Calculated properties

compound; space group; system; expt.; method; remark; result
Pm3SmO6; R-3; O migration by the vacancy mechanism, charge: -2, path: the easiest; -; r2SCAN on a learned potential's paths; -; migration barrier 0.95 eV
rutile iridium dioxide; -; -; volume 10.68 Å³/atom (diffraction); mBEEF; -; cell volume per atom 10.5 A^3/atom
MgTe2O5; Pbcn, No. 60; -; -; r2SCAN + SOC; -; "spin-orbit-induced spin splitting in the valence band 0.00 meV; valence-band spin-splitting coefficient α 0.00 eV Å; conduction band spin-splitting energy 0.00 meV; linear spin-splitting coefficient of the conduction band 0.00 eV Å"
BiSbS3; P21/m, No. 11; -; -; DFT-PBEsol; -; calculated min. direct gap 0.965 eV
BaCu2Zn; R-3m, No. 166; -; -; DFT (r2SCAN); -; "ε_2^inter(0.5 eV) 50; ε_2^inter(0.75 eV) 38; ε_2^inter(1 eV) 23; ε_2^inter(1.25 eV) 17; ε_2^inter(1.5 eV) 12; ε_2^inter(2 eV) 10"
vanadium(III) fluoride; P21/c, No. 14; -; -; r2SCAN+U; -; "avg. Bader charge (V) 2.16 e; avg. Bader charge (F) -0.72 e"
LaCo2PbSi; I4mm, No. 107; -; -; DFT (r2SCAN); -; formation energy from the elements -0.31 eV/atom
Sc4InGeC2; P-6m2; -; -; DFT (r2SCAN); -; "reflectance (λ = 450 nm) 41 %; reflectance (λ = 550 nm) 51 %; reflectance (λ = 633 nm) 57 %; reflectance (λ = 650 nm) 58 %"
ScAuAs2; P4/nmm, No. 129; -; -; DFT (r2SCAN); -; "CIELAB lightness 78; CIELAB red-green coordinate a* 5; b* 1; CIE 1976 a,b chroma 5"
NbB(010) [Cmcm]/RbLuS2(0001) [R-3m]; -; -; -; r2SCAN+rVV10; -; "smallest cross-interface atomic separation 4.02 Å; interface dipole potential step ΔV 2.35 eV"
Li8AuIn2; R-3m, No. 166; -; -; DFT (r2SCAN); -; maximum ρλ over the transport axes 24.0 ×10⁻¹⁶ Ω m²
Ho3NSe3; C2/c, No. 15; -; -; DFT (r2SCAN); 4f levels left out; "slope of E_g versus pressure -43.9 meV/GPa; calculated slope of E_g versus the natural logarithm of volume 3.01 eV; calculated logarithmic volume derivative of the minimum direct bandgap 3.01 eV; B 68.6 GPa"